Simulation summary

We ran DFT-PBEsol on Al (Fm-3m) (at 20 GPa) and found that its volume is 13.7 Å³ per atom. As measured, Al (Fm-3m) at ambient pressure has a volume of 16.60 Å³/atom (diffraction). We ran r2SCAN, of the electrons alone, at long wavelengths on Ca2MgF6 (calcium magnesium fluoride) (No. 149) and found that its refractive index is 1.423 and its birefringence is 0.025.